DFT results

1. TcMoCl₇ (P1): r²SCAN+rVV10 volume 22.7 Å³ per atom
2. 3R-NbSe₂: optB86b-vdW volume 21.9 Å³ per atom; vs measured: volume = 21.62 Å³/atom (diffraction)
3. YNiSb (F-43m), at 3 GPa: PET-OMat-S (machine-learned potential) volume 20.7 Å³ per atom; vs measured: YNiSb (F-43m) at ambient pressure: volume = 20.96 Å³/atom (diffraction)
4. V₂NaBr₆ (Fdd2): r²SCAN+U volume 28.6 Å³ per atom
5. Mo₂LaKO₆ (Fm3̄m): r2SCAN volume 12.5 Å³ per atom
6. 3R-InAgO₂: PET-MAD-S 1.6 (machine-learned potential) volume 14.7 Å³ per atom; vs measured: volume = 14.63 Å³/atom (diffraction)
7. GaNaI₂ (Cmcm): r²SCAN+rVV10 volume 32.5 Å³ per atom
8. NbRhB (Pnma): r2SCAN volume 12.3 Å³ per atom
9. Ca3PbHgO6 (R-3c): r2SCAN volume 14.2 Å³ per atom
10. Pt₃Ta (P6₃/mmc): PBE volume 15.9 Å³ per atom; vs measured: Pt3Ta (Pmmn): volume = 15.39 Å³/atom (diffraction)
11. Mg3ZnF8 (Immm): PBEsol volume 11.1 Å³ per atom
12. Hg₃OI (P1̄): r²SCAN+rVV10 volume 28.5 Å³ per atom
13. TiTaVC2 (R3m): PET-OMAD-S (machine-learned potential) volume 11.4 Å³ per atom
14. SnSrBa (Pnma): PBE volume 41.9 Å³ per atom
15. NaSbSe₂ (R3̄m): r²SCAN+rVV10 volume 25.4 Å³ per atom
16. RbYbF3 (Pm-3m): r2SCAN volume 18.7 Å³ per atom
17. GdBaI₅ (C2/c): r²SCAN+rVV10 volume 45.5 Å³ per atom
18. MoAlBr₈ (Cmcm): r²SCAN+U+rVV10 volume 30.6 Å³ per atom
19. BiRbCs₂F₆ (R3): PBEsol volume 24.3 Å³ per atom; vs measured: BiRbCs2F6 (Fm-3m): volume = 22.96 Å³/atom (diffraction)
20. hexagonal NbB₂: PBEsol volume 9.1 Å³ per atom
21. rock-salt TaC (Fm-3m): PBEsol volume 11.0 Å³ per atom; vs measured: volume = 11.04 Å³/atom (diffraction)
22. CsCl-type PdMg: MS2 volume 15.6 Å³ per atom; vs measured: volume = 15.78 Å³/atom (diffraction)
23. CuMoF6 (P-1): r²SCAN+U volume 12.9 Å³ per atom
24. AlB₂N₂P (I4̄m2), -1.2% uniaxial strain along [100]: PET-MAD-S 1.6 (machine-learned potential) volume 9.3 Å³ per atom